Calculated properties

At the GGA-PBE level, GaBP2 (P3m1) (+1% biaxial strain in the (0001) plane) shows a volume of 16.4 Å³ per atom.
According to r2SCAN+rVV10, BaPtGa (P213) has a volume of 26.6 Å³ per atom.
According to PET-OMat-S (machine-learned potential), NiPtGeSi (P21/m) has a volume of 14.7 Å³ per atom.
According to r²SCAN, Cr3Ba3N8 (P3m1) has a volume of 14.9 Å³ per atom.
According to r²SCAN, CrNbB4 (P6/mmm) has a volume of 8.6 Å³ per atom.
At the GGA-PBE level, K4I3F (Pm-3m) shows a volume of 41.9 Å³ per atom.
At the r²SCAN level, HfCuLa3S7 (P63) shows a volume of 24.1 Å³ per atom.
According to PET-MAD-S 1.6 (machine-learned potential), HgTe (F-43m) (at 4 GPa) has a volume of 32.7 Å³ per atom. When HgTe (F-43m) at ambient pressure is measured, the volume is 33.85 Å³/atom (diffraction).
At the r²SCAN level, D022 TaAl3 (I4/mmm) shows a volume of 15.6 Å³ per atom. In experiments on it, the volume is 15.75 Å³/atom (293 K, diffraction).
At the r2SCAN+rVV10 level, CaCuZnSi2 (I-4m2) shows a volume of 16.6 Å³ per atom.
At the r²SCAN level, RuLu2Li (Fm-3m) shows a volume of 19.3 Å³ per atom.
At the GGA-PBEsol level, MnP-type NiSi (Pnma) shows a volume of 11.8 Å³ per atom. When NiSi (Pnma) is measured, the volume is 12.10 Å³/atom (diffraction).